First electron affinity
- P: 0.75 eV
- S: 2.08 eV
- Cl: 3.61 eV
- Ar: no stable anion